Simulation summary

Crystal; Space group; System; Functional; Result; measured
CuInGeSe4; I-4, No. 82; H at an interstitial site; r2SCAN+rVV10 with HSE06 band edges; "charge-state transition level (1+/1-) referenced to the VBM 1.17 eV; charge-state transition level (1+/1-) under the CBM 0.56 eV"; -
AcAg3Sc4O12; Im-3, No. 204; -; DFT-r2SCAN; "principal component of the electric field gradient at the actinium site 0.00 ×10²¹ V/m²; principal component of the electric field gradient at the oxygen site 11.2 ×10²¹ V/m²; oxygen electric field gradient (EFG) asymmetry parameter 0.14; unsigned quadrupole coupling constant (QCC) of O 6.96 MHz; highest O NQR frequency 2.08 MHz"; -
Mg2(AsO4)F; Cc, No. 9; -; DFT-r2SCAN; "elastic modulus c44 59.1 GPa; elastic modulus c55 58.9 GPa; elastic modulus c66 43.7 GPa; elastic modulus c15 3.7 GPa; elastic modulus c25 4.7 GPa; elastic modulus c35 15.5 GPa"; -
monoclinic ZrO2; P21/c, No. 14; C incorporated on the O sublattice, 4e site (0.05, 0.76, 0.02); DD-RSH-CAM; "charge-state transition level (4+/3+) referenced to the VBM 3.09 eV; charge-state transition level (4+/3+) under the CBM 3.08 eV; charge-state transition level (1+/2-) referenced to the VBM 3.57 eV; charge-state transition level (1+/2-) under the CBM 2.60 eV"; -
LaAsO; P21/m, No. 11; -; DFT-r2SCAN; "interband part of Im ε(ω) at a photon energy of 0.5 eV 32; interband part of Im ε(ω) at a photon energy of 0.75 eV 17; interband part of Im ε(ω) at a photon energy of 1 eV 4.0; interband part of Im ε(ω) at a photon energy of 1.25 eV 1.5; interband part of Im ε(ω) at a photon energy of 1.5 eV 1.1; interband part of Im ε(ω) at a photon energy of 2 eV 1.2"; -
ordered Mg0.25Cd0.5Zn0.25Te; I-4, No. 82; -; r2SCAN+rVV10 and r2SCAN; "largest thickness-shear coupling k² 0.4 %; highest transverse thin-film piezoelectric coefficient e_31,f 0.09 C/m2; highest figure of merit for piezoelectric energy harvesting 0.1 GPa"; -
C14H22; P21/c; -; r2SCAN+rVV10; "electron density-of-states effective mass 10 mₑ; N_C (300 K) 8e+20 cm⁻³; energy of the next conduction band above the lowest one 0.00 eV; hole effective mass m_p* 3.5 mₑ; m*_DOS,h 3.5 mₑ; effective density of states for holes at T = 300 K 1.6e+20 cm⁻³"; -
L12 TiPt3; Pm-3m, No. 221; (100) face, terminated by half a layer of Pt over TiPt; DFT-r2SCAN; E_vac − E_F 4.87 eV; TiPt3 (Pm-3m): work function 5.02 eV (single crystal, (111) face, ultraviolet photoelectron spectroscopy)